Simulation summary

LiHgPaCl₆ [P-31c] by r2SCAN+rVV10 → compression modulus 7 GPa
IrNi2InB [P4/mmm] by HSE06 → compression modulus 207 GPa
Sr₂In₂Al [C2/m] by r²SCAN → compression modulus 37 GPa
Pr2CuFeO6 [P21/c] by r2SCAN+U → compression modulus 170 GPa
MnCo₃Ga₄ [P4/mmm] by r²SCAN → compression modulus 146 GPa
B2 ZrRh by vdW-DF-cx → compression modulus 185 GPa
Sr₂Au₅Sn₂ [C2/m] by r²SCAN → compression modulus 57 GPa
KSmS2 [R-3m] by r2SCAN+rVV10 → compression modulus 47 GPa
Ca₆N₃HBr₂ [P-3m1] by r²SCAN → compression modulus 58 GPa
Ca4H5F3 [P-43m] by PBEsol → compression modulus 60 GPa
LiN3 [C2/m] by PBE0, Reuss's bound, as under hydrostatic pressure → compression modulus 29 GPa [measured: bulk modulus 19.1 GPa (equation of state)]
LaY₃S₄ [Cmmm] by r²SCAN → compression modulus 95 GPa
AlB2-type TiB₂ [P6/mmm] by revPBE → compression modulus 245 GPa [measured: bulk modulus 244 GPa]
V₅AlC₂ [Immm] by r²SCAN → compression modulus 224 GPa
MgZn₅CdSe₇ [Cm] by PBEsol → compression modulus 60 GPa
Zn₃Al₆SiP₄Se₈ [I-4] by r²SCAN → compression modulus 60 GPa
rock-salt InAs [Fm-3m] by SOGGA → compression modulus 76 GPa [measured: bulk modulus 40.6 GPa (6-coordinate, high-pressure phase)]
La₆CoRu₂Au [R3] by r²SCAN → compression modulus 44 GPa
TiWO4 [P2/m] by r2SCAN+U → compression modulus 242 GPa
Bi₅Al₃Br₁₂ [R-3c] by r²SCAN → compression modulus 16 GPa
CuSe₃Br [Pmna] by rev-vdW-DF2, Reuss's bound, as under hydrostatic pressure → compression modulus 16 GPa
SrHCl3 [P21/c] by r²SCAN → compression modulus 28 GPa
Ti2PdN [P63/mmc] by PET-MAD-S 1.6 (machine-learned potential) → compression modulus 188 GPa
Sr₂Cu₃Al [Cm] by PBEsol → compression modulus 47 GPa